DFT results

[r²SCAN+rVV10] tetragonal K1 Mg1 Na1 Te2 (space group #119): E_f = -1.1 eV/atom
[QSGW] trigonal ordered In0.5Al0.5P (space group #156), uniaxial strain ∥ [0001]: -1.5%: calculated direct gap Eg,dir = 2.733 eV [lab value: In0.5Al0.5P (alloy, F-43m): smallest direct gap = 2.61 eV (film, 6e+17 carriers per cm³, p-type cladding layer in laser structure, photoreflectance)]
[DFT (PBEsol)] (100) orthorhombic Nb4 Pt1 surface (space group #69), 6.9 Å thick: γ_surf = 2.8 J m⁻²
[r²SCAN+rVV10] IrO2 (110)/1L BiOI junction (remark: the sheet didn't stay whole): work per unit area to rigidly separate the interface = 0.709 J m⁻², equilibrium interlayer distance deq = 2.05 Å, contact work function = 6.00 eV, vacuum-level shift ΔE_vac upon sheet adsorption = -1.22 eV
[r²SCAN+rVV10 with HSE06 band edges] WZ indium monophosphide, Eu_In defect, at the defect's most favorable μ limit: formation energy with the Fermi level at midgap = 1.95 eV
[HSE06 hybrid DFT] titanium(IV) oxide-II (space group #60): calculated VBM–CBM gap = 4.2 eV [lab value: TiO2 (Pbcn): band gap = 3.18 eV (powder, nanostructure, valence-loss EELS and UV-VIS diffuse reflectance)]
[r²SCAN+U] double perovskite La2NiIrO6: opposite-spin valence band edge below the VBM = 0.19 eV, opposite-spin conduction band edge above the CBM = 1.79 eV
[r2SCAN meta-GGA] orthorhombic Cu3 Ga5 Sr2 (space group #72): ρλ along the worst axis = 18.6 ×10⁻¹⁶ Ω m²